Simulation summary

Calculations on Pt2Mo-type MoNi2 (Immm) with r2SCAN yield a magnetic moment of 0.0 μB per atom.
Calculations on MgLi3Si2 (R3m, rhombohedral) with r2SCAN yield a density ρ of 1.63 g/cm3, an energy above the convex hull of competing phases of 51 meV atom⁻¹, an E_coh of 2.84 eV per atom and a Fermi-level density of states of 0.20 per eV per atom.
With r2SCAN, we obtain for Li6YScO6 (R3) a calculated min. direct gap of 5.45 eV.
Calculations on chalcopyrite copper aluminum diselenide (I-42d, tetragonal) with DD-r²SCANH with spin-orbit coupling yield a calculated band-gap energy of 2.5 eV. Measurements on it find a band gap of 2.67 eV (chalcopyrite, 298 K).
Calculations on NiAs-type nickel(II) sulfide with vdW-DF2 yield a cell volume per atom of 15 Å³ per atom. As measured, it has a volume of 13.71 Å³/atom (300 K, diffraction).
Calculations on c-boron arsenide (under uniaxial strain of -2.25% in the [110] direction, other dimensions fixed) with HSE06@PBE yield a calculated minimum direct band gap of 3.767 eV. As measured, unstrained BAs (F-43m) has a smallest direct gap of 4.12 eV (298 K, ellipsometry).
With r²SCAN+rVV10, we obtain for Zr3Tl2P2 (P-3m1) a formation energy from the elements of -0.8 eV per atom.
Calculations on a free-standing 2D crystal of TaInS2Se2 (Pm, monoclinic) (1L nanosheet) with PBE+D3(BJ) yield a cleaving energy of 0.4 J m-2.
Calculations on rock-salt barium telluride (temperature: 300, bands: hse06, carriers: electrons, doping: 19) with AMSET (r²SCAN's bands fitted to HSE06's, with spin-orbit coupling) yield a thermoelectric power from AMSET for 10¹⁹ electrons/cm³ at 300 K of -286 μV K⁻¹, an AMSET power factor at 300 K and optimal electron doping of 21.0 μW/(cm K²) and a peak dimensionless figure of merit for electron carriers at 300 K with an assumed phonon thermal conductivity κph of 0.43.
Calculations on Pb2SSe (R-3m, rhombohedral) (starting from the R-3m structure) with SevenNet-l3i5 (machine-learned potential) yield a cell volume per atom of 29 Å³ per atom.
With r2SCAN, we obtain for SnRh2Li6 (P6/mmm, hexagonal) a formation energy from the elements of -0.3 eV per atom.
With HSE06@PBE, we obtain for LaAs3O8 (Cm, monoclinic) a calculated band-gap energy of 3.7 eV.
Calculations on CoLaBN (P4/nmm, tetragonal) with r²SCAN+rVV10 yield a cell volume per atom of 13 Å³ per atom.
With r2SCAN, we obtain for AuCu3-type Tl3Y (Pm-3m, cubic) a formation energy from the elements of -0.3 eV per atom.
With HSE06, we obtain for CsBrF (I4/mmm, tetragonal) a calculated band-gap energy of 3.9 eV.
With PBEsol+D3(BJ), we obtain for lithium fluoride ((111)-plane biaxial strain: +1%) a cell volume per atom of 8 Å³ per atom. In experiments on unstrained LiF (Fm-3m), the volume is 8.17 Å³/atom (diffraction).
With PBEsol, we obtain for zinc silicon nitride (R3m, rhombohedral) (remark: without LO-TO splitting) an ω_max(Γ) of 1005 cm⁻¹.
Calculations on Ga3Co2U3 (Cmcm, orthorhombic) with r2SCAN yield a maximum atomic magnetic moment μ_max of 2.47 Bohr magnetons, a saturation magnetisation μ_0M_s of 0.48 T and a magnitude of the spin polarization at the Fermi level of 30 %.
Calculations on LiCu2TaTe4 (I-42m) with r²SCAN+rVV10 yield a cell volume per atom of 27 Å³ per atom.
Calculations on Pb3TlF9 (R-3, rhombohedral) with r²SCAN+rVV10 yield a magnetic moment of 0.0 μB per atom.
Calculations on AlGa2N3 (I-4m2, tetragonal) ((001)-plane biaxial strain: +0.5%) with PBEsol yield an elastic tensor component C33 of 263.1 GPa, an elastic tensor component C44 of 158.6 GPa, an energy difference ΔE with respect to the unstrained lattice of 0.322 meV atom⁻¹, a Poisson's ratio (Hill) of 0.260, an aggregate compressional wave velocity VP of 8.045 km/s and a polycrystalline shear wave velocity of 4.584 km/s.
With PBE, we obtain for tetragonal barium peroxide ((001)-plane biaxial strain: -1.2%) a cell volume per atom of 17 Å³ per atom. When unstrained BaO2 (I4/mmm) is measured, the volume is 16.33 Å³/atom (diffraction).
With PBE, we obtain for V4B5C (Cmcm) a density ρ of 5.36 g/cm3, an energy above the convex hull of competing phases of 29 meV atom⁻¹, an E_coh of 6.79 eV per atom and a Fermi-level density of states of 0.42 per eV per atom.
With PBEsol, we obtain for MgCaGe2O6 (R-3, rhombohedral) (remark: without LO-TO splitting) an ω_max(Γ) of 641 cm⁻¹.
Calculations on fluorite-type nickel disilicide with r2SCAN yield a highest zone-centre vibrational wavenumber excluding the longitudinal-optical (LO) shift of 329 cm⁻¹, a frequency of the lowest-lying optical mode of 318 cm⁻¹ and an RMS phonon frequency of 264 cm⁻¹.
Calculations on stannous fluoride (Cmcm, orthorhombic) with rev-vdW-DF2 yield a density ρ of 4.75 g/cm3. When SnF2 (monoclinic, C2/c) is measured, the density is 4.78 g/cm³ (292 K).
Calculations on sodium tripolyphosphate (C2/c, monoclinic) with r2SCAN yield a formation energy from the elements of -2.4 eV per atom. As measured, it has a formation enthalpy of -1054 kcal/mol (form II, 298 K).
Calculations on sodium chloride with PBEsol yield a cell volume per atom of 22 Å³ per atom. As measured, it has a volume of 22.43 Å³/atom (diffraction).
With PBE, we obtain for TaHf2B6 (P6/mmm, hexagonal) a shear modulus G of 222.9 GPa and a Young's modulus of 523 GPa.
With r2SCAN, we obtain for Ni2NdAs2 (I4/mmm, tetragonal) (spin-unpolarized) a density ρ of 8.23 g/cm3 and a Fermi-level density of states of 0.369 per eV per atom.
Calculations on Pd3RhMg4 (Im-3m, cubic) with r2SCAN yield a density ρ of 7.04 g/cm3, an energy above the convex hull of competing phases of -5 meV atom⁻¹, an E_coh of 3.76 eV per atom and a Fermi-level density of states of 0.26 per eV per atom.
With r2SCAN, we obtain for CAS2 (P-3c1, trigonal) a cell volume per atom of 13 Å³ per atom. Experimentally, CaAl2Si2O8 (P-1) has a volume of 12.85 Å³/atom (diffraction).